TaFe6Ga in P4/mmm by DFT-PBEsol => net magnetic moment 1.42 μB per atom
Zr5B6 in No. 65 by DFT-r2SCAN => density 6.22 g/cm³
NdAgP4O12 in No. 14 by DFT-r2SCAN (remark: 4f levels left out) => energy above hull 0.0 meV/atom, density 3.95 g/cm³
TlZnRhF6 in No. 74 by DFT-r2SCAN => nearest neighbours (Zn–F) 1.95 Å, nearest neighbours (Rh–F) 1.97 Å, nearest neighbours (Tl–F) 2.70 Å
NbCuAl in No. 38 by DFT-r2SCAN => interband ε2 (0.5 eV) 67, interband ε2 (0.75 eV) 56, interband ε2 (1 eV) 53, interband ε2 (1.25 eV) 51, interband ε2 (1.5 eV) 33, interband ε2 (2 eV) 21
Mg2Zn2NiO5 in No. 166 by r²SCAN+U => computed least direct gap 2.78 eV
Hf3Fe8Ir in No. 160 by DFT-r2SCAN => computed band gap with spin-orbit coupling 0.00 eV
Sr2PbO4 (strontium orthoplumbate) in No. 11, pressurized to 4 GPa by DD-PBE0+SOC => computed band gap 4.07 eV [experimental value: Sr2PbO4 (Pbam): optical gap = 1.75 eV (roughly, at room temperature, by diffuse reflectance, on a powder)]
Ba2GaSbO6 in No. 225 by DFT-PBEsol (remark: without LO-TO splitting) => highest zone-center phonon frequency 718 cm⁻¹
Sc4Hf3N8 in No. 166 by DFT-r2SCAN => volume 12.1 Å³ per atom
BiOI (001) on top of MoSe2 (0001) by r²SCAN+rVV10 => work of separation 0.26 J/m², shortest distance across 3.83 Å, interface dipole -0.03 eV
Rb2In3 in No. 139 by DFT-r2SCAN => gap slope with pressure 186 meV/GPa, computed gap slope with log volume -3.48 eV, computed least direct gap slope with log volume -3.48 eV, hydrostatic bulk modulus 18.7 GPa